{"formula": "Sn₂HgBaCl₈", "sg": "P1̄, triclinic", "xc": "r²SCAN+rVV10", "cell volume per atom [A^3/atom]": 29.2}
{"formula": "AgPd₉Y₂", "sg": "P4/mmm, tetragonal", "xc": "r²SCAN", "cell volume per atom [A^3/atom]": 16.6}
{"formula": "Cu₃YP₂", "sg": "P3̄m1, trigonal", "xc": "r²SCAN", "cell volume per atom [A^3/atom]": 14.9}
{"formula": "CuHg2InSe4", "sg": "Cm", "xc": "r²SCAN", "cell volume per atom [A^3/atom]": 26.9}
{"formula": "Bi₂Y₄AsTe", "sg": "P2/m, monoclinic", "xc": "MACE-MPA-0 (machine-learned potential)", "cell volume per atom [A^3/atom]": 29.3}
{"formula": "Mg₂Sn₃SeTe₄", "sg": "R3m, rhombohedral", "xc": "PET-MAD-S 1.6 (machine-learned potential)", "cell volume per atom [A^3/atom]": 29.0}
{"formula": "BiMn₂Sb₃", "sg": "Fmm2, orthorhombic", "xc": "r²SCAN", "cell volume per atom [A^3/atom]": 22.7}
{"formula": "ordered In₁.₅Ga₀.₅Se₃", "sg": "R3, rhombohedral", "xc": "r²SCAN+D3(BJ)-ATM", "cell volume per atom [A^3/atom]": 24.4}
{"formula": "Cr₄Mn₃CeO₁₂", "sg": "Im3̄, cubic", "xc": "r²SCAN+U", "cell volume per atom [A^3/atom]": 10.2}
{"formula": "antifluorite Na₂S", "sg": "Fm3̄m, cubic", "expt.": "volume 23.39 Å³/atom (diffraction)", "xc": "rev-vdW-DF2", "cell volume per atom [A^3/atom]": 23.1}
{"formula": "ScNbN2", "sg": "P63/mmc", "xc": "HSEsol", "cell volume per atom [A^3/atom]": 10.4}
{"formula": "Au₈AgCu₂", "sg": "Cmmm, orthorhombic", "xc": "r²SCAN", "cell volume per atom [A^3/atom]": 17.1}
{"formula": "ZrLa₂CaSe₆", "sg": "C2/m, monoclinic", "xc": "r²SCAN", "cell volume per atom [A^3/atom]": 26.6}
{"formula": "C40 CrSi₂", "sg": "P6₂22, hexagonal", "case": "[112̄0] axis strained uniaxially by +4.5%", "expt.": "unstrained CrSi2 (P6422): volume 12.02 Å³/atom (diffraction)", "xc": "LDA", "cell volume per atom [A^3/atom]": 11.8}
{"formula": "NiYB₂", "sg": "Amm2, orthorhombic", "case": "under 2 GPa pressure", "xc": "rev-vdW-DF2", "cell volume per atom [A^3/atom]": 13.3}
{"formula": "In₂PtRhTi₂", "sg": "P6̄m2, hexagonal", "xc": "SevenNet-l3i5 (machine-learned potential)", "cell volume per atom [A^3/atom]": 17.4}